Calculated properties

a-Si0.78Zr0.22OxNy (N/(N+O) = 0.21) / r²SCAN+rVV10 (remark: a learned potential made the glass; this method failed its lab check; its conductivities tend to be low) / Allen–Feldman (AF) thermal conductivity at T = 300 K 0.850 W/mK / thermal diffusivity at 300 K 0.432 mm²/s
Ag2Sc2USe6 (silver scandium uranium selenide) in C2/m / r²SCAN+rVV10 / mean Bader atomic volume of silver 19.7 Å^3 / mean Bader atomic volume of scandium 10.8 Å^3 / mean Bader atomic volume of uranium 20.1 Å^3 / mean Bader atomic volume of selenium 31.3 Å^3
CaMgSi (calcium magnesium silicide) in Pnma / vdW-DF3-opt2 / a 7.402 Å / lattice parameter b 4.401 Å / lattice parameter c 8.247 Å; vs experiment: a = 7.475, b = 4.427, c = 8.315 Å (296 K, diffraction, on the paper's own axes)
CoAl6Ge2 in P-6 / PBEsol / density of states within about 0.2 eV of the Fermi energy 0.327 states/eV per atom
RbBiMo2O8 (rubidium bismuth molybdenum oxide) in P21/c / r²SCAN shifted to the HSE06 gap with spin–orbit coupling / long-wavelength refractive index 2.15 / optical dielectric constant 4.61 / index of refraction at 589 nm 2.23 / optical anisotropy Δn in the long-wavelength limit 0.069 / Δn(589 nm) 0.092 / Abbe number Vd 18
C16H11N3 in P-1 / r²SCAN / non-SOC r2SCAN band gap 1.95 eV
Ag2GeSeS2 in Imm2, (011) facet / r²SCAN+rVV10 (remark: perhaps lowered by a distortion) / γ_surf 0.42 J m-2
Ba2ThTcO6 (barium thorium technetium oxide) in Fm-3m / r²SCAN / ⟨q_Bader⟩(Ba) 1.58 e / ⟨q_Bader⟩(Th) 2.63 e / ⟨q_Bader⟩(Tc) 2.13 e / ⟨q_Bader⟩(O) -1.32 e
Mn-Cr-Al compound Mn2CrAl in P4/mmm / r²SCAN / ρλ along the worst axis 14.5 ×10⁻¹⁶ Ω m² / transport spin polarization Pt 40 %
Sr-Pd compound Sr2Pd3 in Cmce / r²SCAN / bulk modulus 66 GPa
YScO2H2 in P-4m2 / PBEsol / harmonic mean of the directional hole effective masses 1.766 m_e / arithmetic mean of the Voigt and Reuss shear moduli 80.75 GPa / Young's modulus (Voigt–Reuss–Hill average) 204.2 GPa / C11 248.2 GPa / C12 99.65 GPa
MoFe2P12 (molybdenum iron phosphide) in Pbcn, S-for-P substitution (SP), Wyckoff 8d, x = 0.2, y = 0.03, z = 0.5 / r²SCAN with HSE06 band edges (remark: further charges may be stable) / E(+1/0) - E_VBM 0.62 eV / E_CBM - E(+1/0) 0.02 eV
Ti-Fe-Cu-Ga compound TiFeCuGa in F-43m / r²SCAN / unscreened Drude plasma frequency ħω_p 3.73 eV / first (lowest) plasmon energy 15.47 eV / opaque-surface solar absorptance α_sol 47 % / visible light transmittance of a 10 nm film 27 % / interband ε2 averaged over 800–2500 nm 30
LaBi3O6 (lanthanum bismuth oxide) in Cm / r²SCAN+rVV10 / theoretical density 8.08 g/cm^3 / energy relative to the most stable decomposition products 15 meV atom⁻¹ / crystal binding energy relative to isolated atoms 4.86 eV atom⁻¹
TeSeO in P21/m / r²SCAN with spin–orbit coupling / 900 K thermoelectric power (TEP) without doping -544 μV K⁻¹
Ag2ZnIn2S5 (silver zinc indium sulfide) in C2221 / G₀W₀@r²SCAN (with r²SCAN's spin-orbit coupling added) / computed direct bandgap Eg,dir (G0W0 with SOC) 1.74 eV / computed difference between the direct and fundamental band gaps (G0W0+SOC) 0.00 eV
Ni14IrGe (nickel iridium germanide) in Amm2 / r²SCAN / Ni 3d partial density of states at the Fermi level per eV per Ni atom 1.09 / Ir 5d partial density of states at the Fermi level per eV per Ir atom 0.66 / Ge 4s partial density of states at the Fermi level per eV per Ge atom 0.066 / Ge 4p partial density of states at the Fermi level per eV per Ge atom 0.18
Eu-Au-Pb compound Eu2AuPb in P4/mmm / r²SCAN / maximum local moment m_max 6.90 μB / μ0M 0.00 T / abs((N_↑ − N_↓)/(N_↑ + N_↓)) at EF 0.00 % / energy advantage of parallel spin alignment over the best alternative arrangement -11 meV per magnetic atom
ScAl4N5 (scandium aluminum nitride) in Immm, under biaxial strain of -2.4% in the (001) plane / HSE06 / R at 589 nm 15.94 % / index of refraction at 589 nm 2.329 / absorption index k at 589 nm 0.000 / index of refraction at 193 nm 2.740 / absorption index k at 193 nm 0.594; vs experiment: Al0.8Sc0.2N (wurtzite, P63mc): refractive index 2.124 (film, at 1550 nm, in the basal plane, prism coupling)
Ba2LaRuO6 (barium lanthanum ruthenium oxide) in R-3, uniaxial [11-20] strain of +1% / r²SCAN (remark: not the ground state; without LO-TO splitting) / highest optical phonon frequency at Γ 736 1/cm
Ba-Sr-Pt compound BaSr2Pt9 in R-3m / r²SCAN / imaginary dielectric function ε2 (interband only) at 0.5 eV 58 / imaginary dielectric function ε2 (interband only) at 0.75 eV 44 / imaginary dielectric function ε2 (interband only) at 1 eV 39 / imaginary dielectric function ε2 (interband only) at 1.25 eV 36 / imaginary dielectric function ε2 (interband only) at 1.5 eV 34 / imaginary dielectric function ε2 (interband only) at 2 eV 25
Nb6AlSb (niobium aluminum antimonide) in Pm-3 / r²SCAN / unscreened Drude plasma frequency ħω_p 3.21 eV / first (lowest) plasmon energy 19.21 eV / opaque-surface solar absorptance α_sol 39 % / visible light transmittance of a 10 nm film 18 % / interband ε2 averaged over 800–2500 nm 51
Sc-Au-Ag compound ScAuAg, (110)-cut slab, t ≈ 7 Å, outermost Ag atoms replaced with Pd / HSE06 / work function 3.82 eV
Hf0.5Re0.5 in P63/mmc, chemically disordered alloy / r²SCAN (remark: The cell didn't keep the structure that is given, since the atoms of one kind of site moved 0.43 Å together, its atoms lie 0.41 Å (rms) from their sites and it was strained by 11%, so its values are those of a distorted form) / mean length of the rhenium–rhenium bonds in this structure 2.93 Å / mean bond length dav(Re–Hf) 2.97 Å / mean length of the hafnium–hafnium bonds in this structure 3.06 Å
ScCoNiGa in F-43m / r²SCAN / G-modulus 76.4 GPa / tensile modulus 193 GPa / Poisson's ratio 0.26 / theoretical density 7.14 g/cm^3 / bulk modulus (K) 137 GPa / universal anisotropy index (5G_V/GR + KV/KR − 6) 0.30
HfZrO4 (hafnium zirconium oxide) in Pc, Ga–La complex (GaHf–LaHf), compositionally ordered alloy / PBE0 / binding energy Eb (> 0 is attractive) for Ga_Hf^-1 + La_Hf^-1 -> (Ga_Hf-La_Hf)^-2 0.12 eV
Al2Se3 (aluminum selenide) in R-3m / r²SCAN+D4 / mean atomic volume 21.6 Å3/atom; vs experiment: Al2Se3 (Cc): volume 24.63 Å³/atom (diffraction)
RbAgThS3 (rubidium silver thorium sulfide) in Cmcm / r²SCAN+rVV10 shifted to the HSE06 gap / threshold energy for direct absorption of 1 per micrometer 3.62 eV / computed absorption onset relative to the band gap 0.24 eV / threshold energy for direct absorption of 10 per micrometer 3.94 eV / optical absorption coefficient for vertical transitions at a wavelength of 589 nm 0.00 per μm / ideal solar cell efficiency for a 0.5 μm thick absorber with direct absorption only 0.9 %
Pb(OH)Cl in Pnma / r²SCAN / m*_DOS (electrons) 1.9 m_e / effective conduction band density of states (300 K) 6.8e+19 cm^-3 / energy offset of the second conduction band from the first 0.00 eV / mh 1.6 m_e / hole density-of-states effective mass 2.5 m_e / NV (300 K) 9.7e+19 cm^-3
Mg3Zn13 in Amm2 / r²SCAN / formation enthalpy 0.01 eV atom⁻¹
Mg-Zn compound Mg3Zn2 in Immm / r²SCAN / number of electrons in occupied 3d states per Zn atom 10 / band center ε_3d − EF of occupied Zn states -7.69 eV
Nb4GaC3 in P63/mmc / LAK / density of states within about 0.4 eV of the Fermi energy 0.314 states/eV per atom